Calculations on SbAsO4 (P21/m) with r2SCAN yield an E_f of -1.37 eV atom⁻¹.

With vdW-DF-cx, we obtain for La4SbSe2S (Fmmm) (remark: doubtful: it includes the strain energy of another functional's geometry) an E_f of -1.91 eV atom⁻¹.

Calculations on NaSbSe2 (R-3m) with r2SCAN+rVV10 yield an E_f of -0.73 eV atom⁻¹.

Calculations on IrCu6Zn10 (P-31m) with r2SCAN yield an E_f of -0.06 eV atom⁻¹.

Calculations on ZrCuGa (P-6m2) with SCAN yield an E_f of -0.58 eV atom⁻¹.

Calculations on CdMoTeO6 (P-421m) with r2SCAN, corrected for spin-orbit coupling yield an E_f of -1.63 eV atom⁻¹.

Calculations on Zr2Ni3Si4 (Cmce) with r2SCAN yield an E_f of -0.81 eV atom⁻¹.

Calculations on RbFeBr3 (P-1) with r2SCAN+U+rVV10 yield an E_f of -1.29 eV atom⁻¹.

Calculations on Na3MnCr2S6 (C2/m) with r2SCAN yield an E_f of -1.21 eV atom⁻¹.

Calculations on ScAuSn (P-62m) with HSE06 yield an E_f of -0.67 eV atom⁻¹.

With r2SCAN+rVV10, we obtain for SrCaAg2Cl6 (R3) an E_f of -1.95 eV atom⁻¹.

With LDA, we obtain for CrMn2AlB4 (Pmmm) (remark: doubtful: it includes the strain energy of another functional's geometry) an E_f of -0.49 eV atom⁻¹.

With PET-OMat-S (machine-learned potential), we obtain for HfAlC2 (P4/mmm) an E_f of -0.12 eV atom⁻¹.

With r2SCAN+rVV10, we obtain for a substitutionally disordered alloy of Ge0.486Sr0.514Te (Fm-3m) an E_f of -0.98 eV atom⁻¹.

With HSE06, we obtain for CaAuZn2Sn (I4mm) an E_f of -0.42 eV atom⁻¹.

With r2SCAN, we obtain for Fe2W2O9 (Cmmm) an E_f of -1.98 eV atom⁻¹.

With r2SCAN, we obtain for ordered Hg0.4Cd0.6S0.8Te0.2 (R3m) an E_f of -0.52 eV atom⁻¹.

With r2SCAN, we obtain for Ti6Pt5Ga (C2/m) an E_f of -0.91 eV atom⁻¹.

With r2SCAN+rVV10, we obtain for In3AsSe6 (P-1) (NSP calculation) an E_f of -0.52 eV atom⁻¹.

With r2SCAN, we obtain for La2MgSnN (P4/mmm) an E_f of -0.98 eV atom⁻¹.

With r2SCAN, we obtain for La2Ni4GaSi3 (P-4m2) an E_f of -0.73 eV atom⁻¹.

With WC, we obtain for AgAuSn (R-3m) (remark: doubtful: it includes the strain energy of another functional's geometry) an E_f of -0.07 eV atom⁻¹.

With r2SCAN, we obtain for La2NiGa3 (Fmmm) an E_f of -0.64 eV atom⁻¹.

Calculations on FeGa3 (P42/mnm) with HSE06+D3 yield an E_f of 0.00 eV atom⁻¹. Measurements on it find a formation enthalpy of -99.2 kJ/mol (powder, 298 K, direct synthesis calorimetry).

With r2SCAN, we obtain for La2Sc2Si2N (I4/mmm) an E_f of -1.22 eV atom⁻¹.

Calculations on β-Nb3Br8 with r2SCAN+D3 yield an E_f of -1.11 eV atom⁻¹.

With r2SCAN+SOC, we obtain for TaMoCN (Pmm2) an E_f of -0.76 eV atom⁻¹.

With r2SCAN+rVV10, we obtain for Rb3Sc2NpTe6 (C2/m) an E_f of -1.45 eV atom⁻¹.

With r2SCAN, we obtain for Ag12Ga6Sn (R-3) an E_f of 0.05 eV atom⁻¹.

Calculations on Y3Ag2Au (P4/mmm) with r2SCAN yield an E_f of -0.53 eV atom⁻¹.

Calculations on CaTi2O4 (I4122) with r2SCAN yield an E_f of -3.15 eV atom⁻¹.

Calculations on Ba2SrCa6 (C2/m) with r2SCAN yield an E_f of 0.01 eV atom⁻¹.